CaCu₃Cr₂Sb₂O₁₂ [Pn-3] was studied in r2SCAN+U (remark: without LO-TO splitting), where its highest zone-center phonon equals 724 cm⁻¹.

Within r2SCAN+rVV10, CuInTe₂ [Pmn2₁] (remark: without LO-TO splitting) is found to have a highest zone-center phonon of 190 cm⁻¹.

Within r²SCAN, YTa3N6 [P21/m] (remark: has imaginary modes; without LO-TO splitting) is found to have a highest zone-center phonon of 808 cm⁻¹.

Within GGA-PBEsol, GaAl₄AsSb₄ [R3m] (+3% (0001) biaxial strain, out-of-plane dimension fixed) (remark: without LO-TO splitting) is found to have a highest zone-center phonon of 334 cm⁻¹.

Within r2SCAN+U+rVV10, K₃MoCl₆ [P2₁/c] (remark: without LO-TO splitting) is found to have a highest zone-center phonon of 327 cm⁻¹.

NaInZrSe₃ [P2₁/m] (cell parameters taken from AgInZrSe₃) was studied in r²SCAN (remark: without LO-TO splitting), where its highest zone-center phonon equals 311 cm⁻¹.

Within MACE-MPA-0 (machine-learned potential), SrNb₂Si₂C [P4/mmm] (remark: without LO-TO splitting) is found to have a highest zone-center phonon of 341 cm⁻¹.

Within r²SCAN, C2HN3 [Cmc21] (remark: without LO-TO splitting) is found to have a highest zone-center phonon of 3307 cm⁻¹.

CdZn₃Se₄ [P-4m2] (+0.75% (110) biaxial strain) was studied in GGA-PBEsol (remark: without LO-TO splitting), where its highest zone-center phonon equals 228 cm⁻¹.

Within r²SCAN, CaAl2SiO6 [C2] (remark: without LO-TO splitting) is found to have a highest zone-center phonon of 1008 cm⁻¹.

Within r2SCAN+D3(BJ), Si₂HCl₅ [P2₁/c] (remark: without LO-TO splitting) is found to have a highest zone-center phonon of 2278 cm⁻¹.

HfNH [F-43m] was studied in rev-vdW-DF2 (remark: without LO-TO splitting), where its highest zone-center phonon equals 1202 cm⁻¹.

Cs₂Cu₃ZrF₁₂ [R-3m] was studied in r²SCAN (remark: without LO-TO splitting), where its highest zone-center phonon equals 577 cm⁻¹.

Within PET-MAD-S 1.6+D3(BJ) (machine-learned potential), CdZn₄S₄Te [R3m] (remark: without LO-TO splitting) is found to have a highest zone-center phonon of 347 cm⁻¹.

PbTe [P6₃/mmc] (ε_[11-20] = +1.6%, uniaxial) was studied in GAM (remark: without LO-TO splitting), where its highest zone-center phonon equals 94 cm⁻¹. When unstrained PbTe (rocksalt, Fm-3m) is measured, the highest zone-centre phonon is 31.46 cm⁻¹ (296 K, inelastic neutron scattering).

LaScPS [R3m] was studied in GGA-PBEsol (remark: without LO-TO splitting), where its highest zone-center phonon equals 319 cm⁻¹.

Sn₆SiO₈ [F-43m] was studied in r2SCANh (remark: without LO-TO splitting), where its highest zone-center phonon equals 841 cm⁻¹.

monoclinic Ba₂BiSbO₆ was studied in r²SCAN (remark: without LO-TO splitting), where its highest zone-center phonon equals 684 cm⁻¹.

Within HSE, Nb₂Co [I4/mcm] (remark: without LO-TO splitting) is found to have a highest zone-center phonon of 315 cm⁻¹.

Within PET-MAD-S 1.6 (machine-learned potential), YAgSSe [P2₁] (remark: without LO-TO splitting) is found to have a highest zone-center phonon of 288 cm⁻¹.

Within r²SCAN, CSi5 [P2/m] (remark: without LO-TO splitting) is found to have a highest zone-center phonon of 791 cm⁻¹.

Li5AgH4At2 [C222] was studied in PET-MAD-S 1.6 (machine-learned potential) (remark: without LO-TO splitting), where its highest zone-center phonon equals 886 cm⁻¹.

BaCuO₂ [Cmcm] was studied in PBEsol+U (remark: without LO-TO splitting), where its highest zone-center phonon equals 549 cm⁻¹.

hexagonal Al₄SiC₄ was studied in r²SCAN (remark: without LO-TO splitting), where its highest zone-center phonon equals 913 cm⁻¹.